{"compound": "BiOsWO7", "space_group": "P21", "method": "HSE06 hybrid DFT", "computed Eg^dir [eV]": 1.79, "mass density [g/cm^3]": 8.21, "E_compound − E_competing phases [meV atom⁻¹]": 172}
{"compound": "monoclinic SnSe5", "space_group": "C2/m", "method": "GW (G₀W₀@r2SCAN)", "computed Eg^dir [eV]": 1.35, "quasiparticle residue at the top of the valence band": 0.74, "QP weight at the CBM": 0.77, "computed band gap with SOC [eV]": 0.80, "computed smallest same-k valence-to-conduction gap with SOC [eV]": 1.35}
{"compound": "tetragonal Cs2TlCd2F7", "space_group": "I4/mmm", "method": "r2SCAN meta-GGA", "computed Eg^dir [eV]": 5.14, "computed band gap with SOC [eV]": 4.67}
{"compound": "triclinic Ca2CoAlO5", "space_group": "P1", "method": "HSE06 hybrid DFT", "computed Eg^dir [eV]": 2.08}
{"compound": "rhombohedral KGdSe2", "space_group": "R-3m", "method": "HSE06 hybrid DFT", "computed Eg^dir [eV]": 2.76}
{"compound": "orthorhombic CH3Cl", "space_group": "Cmc2_1", "method": "r2SCAN+rVV10", "computed Eg^dir [eV]": 6.13}
{"compound": "triclinic C13H14FNO2S2Si", "space_group": "P-1", "method": "HSE06 hybrid DFT", "computed Eg^dir [eV]": 3.83, "computed band gap with SOC [eV]": 3.83}
{"compound": "vacancy-ordered double perovskite cesium tin(IV) bromide", "space_group": "Fm-3m", "system": "r2SCAN+rVV10 optimized structure", "method": "QSGW with the vertex", "computed Eg^dir [eV]": 3.89}
{"compound": "rhombohedral Sr3V2S8", "space_group": "R-3m", "method": "HSE06 hybrid DFT", "computed Eg^dir [eV]": 2.10, "computed band gap with SOC [eV]": 1.84}
{"compound": "tetragonal Li2BaGeS4", "space_group": "I-42m", "measured": "band gap = 3.66 eV (powder)", "method": "HSE06 hybrid DFT", "computed Eg^dir [eV]": 3.25, "computed band gap with SOC [eV]": 3.25}
{"compound": "orthorhombic LiSi2BO6", "space_group": "Ibam", "method": "HSE06 hybrid DFT", "computed Eg^dir [eV]": 7.53, "computed band gap with SOC [eV]": 7.23}
{"compound": "orthorhombic RbSrCl3", "space_group": "Pnma", "method": "HSE06 hybrid DFT", "computed Eg^dir [eV]": 6.79, "computed band gap with SOC [eV]": 6.76}
{"compound": "Li6ZnBr8", "space_group": "Fm-3m", "method": "r2SCAN meta-GGA", "computed Eg^dir [eV]": 3.95}
{"compound": "BaCuTeF", "space_group": "P4/nmm", "system": "no spin", "measured": "BaCuTeF (P4/nmm): band gap = 2.3 eV (298 K, bulk sample)", "method": "HSE06 hybrid DFT", "computed Eg^dir [eV]": 2.02, "mass density [g/cm^3]": 6.19}
{"compound": "Cs2GeTe3O12", "space_group": "R-3m", "method": "HSE06 hybrid DFT", "computed Eg^dir [eV]": 2.65}
{"compound": "monoclinic Rb2VSe5", "space_group": "C2", "method": "HSE06 hybrid DFT", "computed Eg^dir [eV]": 1.44}
{"compound": "rhombohedral K3Tb3PaS8", "space_group": "R-3m", "method": "r2SCAN+rVV10", "remark": "4f levels left out", "computed Eg^dir [eV]": 0.48, "computed band gap with SOC [eV]": 0.39}
{"compound": "NaV2O4", "space_group": "C2/c", "method": "HSE06 hybrid DFT", "computed Eg^dir [eV]": 1.23}
{"compound": "monoclinic Ba2SrTaO6", "space_group": "P2_1/c", "method": "HSE06 hybrid DFT", "computed Eg^dir [eV]": 0.42}
{"compound": "(NH4)2SnP4O13", "space_group": "P-1", "method": "HSE06 hybrid DFT", "computed Eg^dir [eV]": 6.30, "computed band gap with SOC [eV]": 6.30, "computed smallest same-k valence-to-conduction gap with SOC [eV]": 6.30}
{"compound": "monoclinic Bi2MnScO6", "space_group": "C2/c", "method": "HSE06 hybrid DFT", "computed Eg^dir [eV]": 3.36, "computed band gap with SOC [eV]": 3.30}
{"compound": "BiIrSe", "space_group": "P213", "method": "GW (G₀W₀@r2SCAN)", "computed Eg^dir [eV]": 1.47, "quasiparticle residue at the top of the valence band": 0.77, "QP weight at the CBM": 0.76, "computed smallest same-k valence-to-conduction gap with SOC [eV]": 1.31}
{"compound": "Ag8SeCl6", "space_group": "R-3", "method": "HSE06 hybrid DFT", "computed Eg^dir [eV]": 1.68, "computed band gap with SOC [eV]": 1.38}
{"compound": "rhombohedral Rb2HgNp3S8", "space_group": "R3m", "method": "HSE06 hybrid DFT", "computed Eg^dir [eV]": 2.30}
{"compound": "MgMnSe2", "space_group": "R3m", "method": "HSE06 hybrid DFT", "computed Eg^dir [eV]": 3.19}
{"compound": "tetragonal Ca3GaSbO7", "space_group": "I4mm", "method": "HSE06 hybrid DFT", "computed Eg^dir [eV]": 4.31, "mass density [g/cm^3]": 4.65, "E_compound − E_competing phases [meV atom⁻¹]": 108}
{"compound": "RbPu2F8", "space_group": "C2/m", "method": "HSE06 hybrid DFT", "computed Eg^dir [eV]": 0.38}
{"compound": "monoclinic NaNbOBr4", "space_group": "C2", "method": "r2SCAN+rVV10", "computed Eg^dir [eV]": 1.94}
{"compound": "KUBr6", "space_group": "C2/m", "method": "HSE06 hybrid DFT", "computed Eg^dir [eV]": 2.77}
{"compound": "monoclinic silicon dioxide", "space_group": "C2", "measured": "SiO2 (P42/mnm): optical gap = 8.75 eV (single crystal, 290 K, optical absorption threshold)", "method": "HSE06 hybrid DFT", "computed Eg^dir [eV]": 7.69}
{"compound": "tetragonal Fr2PdCl5", "space_group": "P4/mmm", "method": "HSE06 hybrid DFT", "computed Eg^dir [eV]": 1.60}
{"compound": "orthorhombic Na2TiVO5", "space_group": "Cmc2_1", "method": "HSE06 hybrid DFT", "computed Eg^dir [eV]": 3.32}